Calculated properties

Compound	Space group	Case	Theory	Remark	Result	observed
Ca2BeReN4	I-4	-	r²SCAN+rVV10	-	enthalpy of formation -0.89 eV/atom	-
LiV4O8	P1	-	r²SCAN+U	-	mass density 4.58 g/cm3; decomposition energy ΔEd (compound minus competing phases) 86 meV/atom	-
AuIn2	Fm-3m	-1% biaxial strain in the (001) plane	DFT-r2SCAN	-	phonon-limited basal-plane resistivity at 300 K 7.637 μΩ·cm; c-axis ρe-ph at 300 K 7.271 μΩ·cm; electron-phonon coupling parameter 0.397; mean free path le of conduction electrons at 300 K 15.76 nm	unstrained AuIn2 (Fm-3m): resistivity = 8 μΩ cm (295 K, quoted from Jan et al.), resistivity = 6.3 μΩ cm (273 K)
LuTaN2	P63/mmc	-	DFT-r2SCAN	-	cell volume per atom 11.6 A^3/atom	-
Y4PtTe3	Pm-3m	-	DFT-r2SCAN	-	largest site-resolved magnetic moment 0.15 μB; saturation magnetic polarisation Js 0.07 T; spin polarization ratio at the Fermi energy (absolute value) 23 %; energy of the lowest non-ferromagnetic order relative to the ferromagnetic state 12 meV per magnetic atom	-
LiTbS2	R-3m	-	DFT-HSE06	4f levels left out	theoretical energy band gap 2.66 eV	-
RaFeO3	P-3m1	-	r²SCAN+U	-	largest site-resolved magnetic moment 3.89 μB; saturation magnetic polarisation Js 0.00 T; energy of the lowest non-ferromagnetic order relative to the ferromagnetic state -95 meV per magnetic atom	-
Sc2BC2	I4/mmm	-	DFT (LDA)	-	mean density of states in a window of roughly ±0.2 eV centred on EF 0.365 states/eV per atom	-
AgMoAsO6	P3	-	DFT-r2SCAN	-	total magnetic moment per atom 0.00 μB/atom	-
L10 CuAu	P4/mmm	(100) surface	DFT-PBE	-	E_vac − EF 4.68 eV	-
WMoGe	P3m1	-	DFT-r2SCAN	-	bulk resistivity × MFP, c direction 18.37 10⁻¹⁶ Ω m²	-
zinc-blende ZnS	-	-	DFT-PBEsol	-	reciprocal of the direction-averaged inverse hole effective mass 0.354 mₑ; G_VRH 34.54 GPa; Hill-averaged Young's modulus 90.58 GPa; C11 107.7 GPa; C12 65.97 GPa	hole mass = 0.59 m_e (zincblende, 300 K), shear modulus = 33 GPa (cubic, polycrystal, 293 K, isotropic average from single-crystal data), Young's modulus = 75 GPa (zincblende), C11 = 98.1 GPa (zinc blende), C12 = 65 GPa (sphalerite, single crystal, 298 K)
wurtzite germanium carbide	-	starting prototype: wurtzite	r²SCAN+SOC	-	theoretical direct band gap 3.288 eV	-
L12 La3In	Pm-3m	-	DFT-PBEsol	-	logarithmically averaged phonon energy ħω_log 6.5 meV; intrinsic London penetration depth 80 nm; coherence length ξ of the defect-free superconductor 12 nm; superconducting gap anisotropy on the Fermi surface 23 %; twice the first moment of the Eliashberg function α²F(ω) 103 meV²	-
Mg2CoPd5B2	P4/mbm	-	DFT-r2SCAN	-	cell volume per atom 13.3 A^3/atom	-
Ta3VC2	P3m1	-	DFT-PBEsol	-	cell volume per atom 12.9 A^3/atom	-
(110)-oriented zinc-blende ZnTe surface	-	t_film = 8.7 Å	HSE06@PBE	-	theoretical energy band gap 2.50 eV	bulk ZnTe (cubic, F-43m): band gap = 2.2 eV (298 K)
GaAl2P2As	I-4m2	-	PBEsol+D3(BJ)	-	theoretical energy band gap 1.42 eV	-
Li9Cu4Cl7	Cmmm	-	optB86b-vdW	-	cell volume per atom 16.4 A^3/atom	-
zinc-blende CdS	F-43m	+2% biaxial strain in the (111) plane	DFT-PBEsol	-	longitudinal sound speed in the polycrystalline material 4.094 km/s; transverse sound velocity vt of the polycrystalline aggregate 1.967 km/s; elastic-constant Debye temperature TD 224.1 K	unstrained CdS (P63mc): longitudinal speed of sound = 4.5 km/s (300 K); unstrained CdS (hexagonal, point group 6mm, P63mc): transverse speed of sound = 1800 m/s (single crystal, shear mode); unstrained CdS (wurtzite, P63mc): Debye temperature = 215 K (calorimetric, low-temperature limit)
2H-silicon	-	-	DFT-HSE06	-	theoretical energy band gap 1.09 eV	band gap = 1.2 eV (4-layer polytype, optical transmission)
LiMo2Te4F	P63/mmc	-	r²SCAN+rVV10 with independent particles and HSE06's gap, at long wavelengths	-	zero-frequency birefringence at the independent-particle level 0.798; independent-particle refractive index in the long-wavelength limit 3.48	-
MnNbBr6	R-3	-	r²SCAN+U+rVV10	-	mass density 4.76 g/cm3; decomposition energy ΔEd (compound minus competing phases) 83 meV/atom	-
Y2CdH2	I4/mmm	wavelength: 633, thickness: 10	r²SCAN, for the best-conducting or the mean polarisation	-	lowest plasmon energy ħω_p (highest-conductivity or averaged polarization) 1.41 eV	-